Simulation summary

- cubic RuTi [Pm-3m], in the unit cell of VRu: r²SCAN λ<sub>e</sub>-ph 0.130, electron mean free path at 300 K 40.74 nm
- monoclinic K<sub>2</sub>SeS<sub>2</sub> [P2<sub>1</sub>]: HSE calculated bandgap energy 2.06 eV
- BaAl2Te4 [P4/nbm]: r²SCANh calculated bandgap energy 2.53 eV
- SrLa2O3(O2) [P63/mmc]: DD-r²SCANH with spin-orbit coupling calculated bandgap energy 6.05 eV
- 4H-SiC crystal grown in hydrogen (10^−1 bar, 2030 °C, anion share 1) with Al incorporated at 10^18.3 cm⁻³: VASP (PBEsol) (remark: hydrogen from H2 or its compound with the anion, whichever gives it the lower chemical potential) log10 of the hole concentration in cm⁻³ 17.67, acceptor binding energy 0.160 eV, common logarithm of the compensating charge per cubic centimetre 14.42, dopant chemical potential relative to saturation -1.52 eV
- rhombohedral BiI<sub>3</sub>O<sub>9</sub> [R-3]: r²SCAN ε<sub>∞</sub> 4.34
- tetragonal Zn<sub>2</sub>MgY<sub>2</sub> [I4/mmm]: r²SCAN cell volume per atom 22.8 Å3/atom
- orthorhombic Ni<sub>2</sub>V<sub>3</sub>MgB<sub>4</sub> [Pmmm]: GGA-PBE calculated bandgap energy 0.00 eV
- cubic HfOS [P2<sub>1</sub>3]: GGA-PBEsol static dielectric constant 15.9
- orthorhombic MgNaSb [Pnma]: r²SCAN cell volume per atom 26.3 Å3/atom [observed: MgNaSb (P4/nmm): volume 27.57 Å³/atom (diffraction)]
- cubic RbI [Pm-3m], in the unit cell of CsI: GW (G0W0@PBE) calculated bandgap energy 5.07 eV [observed: unstrained RbI (NaCl structure, Fm-3m): band gap 6.3 eV]
- tetragonal Ir<sub>5</sub>TaP [P4/mmm]: r²SCAN formation enthalpy -0.64 eV atom⁻¹
- hexagonal NbNaO<sub>2</sub> [P-6m2]: HSE calculated minimum direct band gap 2.40 eV
- cubic Ba<sub>4</sub>S<sub>3</sub> [Pm-3m]: r²SCAN formation enthalpy -2.04 eV atom⁻¹
- rhombohedral Ga<sub>3</sub>Li<sub>8</sub> [R-3m]: r²SCAN calculated bandgap energy 0.00 eV
- AlNbN2 [P63mc]: r²SCAN calculated bandgap energy 0.77 eV
- orthorhombic ordered CsTe<sub>0.5</sub>S<sub>1.5</sub> [Pnma]: r²SCANh calculated bandgap energy 3.34 eV
- triclinic Ga<sub>3</sub>Au<sub>4</sub>MnCs [P1]: r²SCAN calculated density 9.77 g/cm^3, decomposition energy ΔE<sub>d</sub> (compound minus competing phases) 36 meV per atom, energy of cohesion 3.20 eV atom⁻¹, total density of states (TDOS) at E<sub>F</sub> 0.28 per eV per atom
- NaAu4In4 [I422]: r²SCAN maximum phonon frequency ω<sub>max</sub> at the Gamma point (no NAC) 187 cm⁻¹, min. optical phonon freq. -21 cm⁻¹
- orthorhombic Pt<sub>2</sub>RhSrSi<sub>2</sub> [Cmmm]: r²SCAN cell volume per atom 17.1 Å3/atom
- Ni5Be4Si3 [R-3m]: r²SCAN ρ(300 K) for 8 nm × 8 nm wire from r2SCAN 17.5 μΩ-cm
- Ba2Bi2O2S3 [C2/m]: r²SCAN+rVV10 formation enthalpy -1.76 eV atom⁻¹
- trigonal SnMoSi [P3<sub>2</sub>12], -3% equibiaxial strain in (0001): MACE-MPA-0 (machine-learned potential) cell volume per atom 15.8 Å3/atom
- fluorite NpO<sub>2</sub>: HSE calculated bandgap energy 2.68 eV [observed: NpO2 (Fm-3m): optical gap 2.85 eV (give or take 0.1, at room temperature, by optical absorption, on an epitaxial film)]
- tetragonal U<sub>2</sub>BiN<sub>2</sub> [I4/mmm]: GGA-PBE calculated density 12.33 g/cm^3, decomposition energy ΔE<sub>d</sub> (compound minus competing phases) -73 meV per atom, energy of cohesion 6.23 eV atom⁻¹, total density of states (TDOS) at E<sub>F</sub> 1.54 per eV per atom
- ThCr2Si2-type Co<sub>2</sub>SrSi<sub>2</sub>: GGA-PBEsol calculated density 5.46 g/cm^3, total density of states (TDOS) at E<sub>F</sub> 0.38 per eV per atom
- NiSi2 [Fm-3m]: GGA-PBEsol DOS near E<sub>F</sub> (about ±0.2 eV) 0.297 states/eV per atom, Fermi-surface average of v<sub>F</sub> 6.581 10⁵ m/s, free-carrier plasma energy averaged over all directions 5.504 eV, ρ × λ (directional average) 13.00 10⁻¹⁶ Ω m² [observed: plasma energy 4.6 eV (Drude fit to optical constants)]
- rhombohedral ordered Na<sub>0.25</sub>Li<sub>0.75</sub>F [R-3m]: r²SCAN magnetic moment per atom 0.00 μ_B/atom
- monoclinic Zn<sub>10</sub>Cs<sub>2</sub>P<sub>3</sub>Br<sub>13</sub> [Cm], temperature: 300: r²SCAN+rVV10 κ<sub>L</sub> (avg., isotopically pure, 300 K, r2SCAN-BTE) 0.30 W/(m·K), four-phonon contribution to the total scattering rate of heat-carrying phonons at 300 K (BTE, r2SCAN) 23 %
- monoclinic BeB<sub>3</sub>O<sub>5</sub>F [Pc]: r²SCAN cell volume per atom 8.7 Å3/atom
- monoclinic Ta<sub>3</sub>Sr<sub>2</sub>N<sub>6</sub> [C2/m]: GGA-PBE formation enthalpy -1.06 eV atom⁻¹
- trigonal SnSi<sub>5</sub>C<sub>6</sub> [P3m1], -2.4% equibiaxial strain in (0001): GLLB-SC directionally averaged hole effective mass (harmonic mean) 0.641 mₑ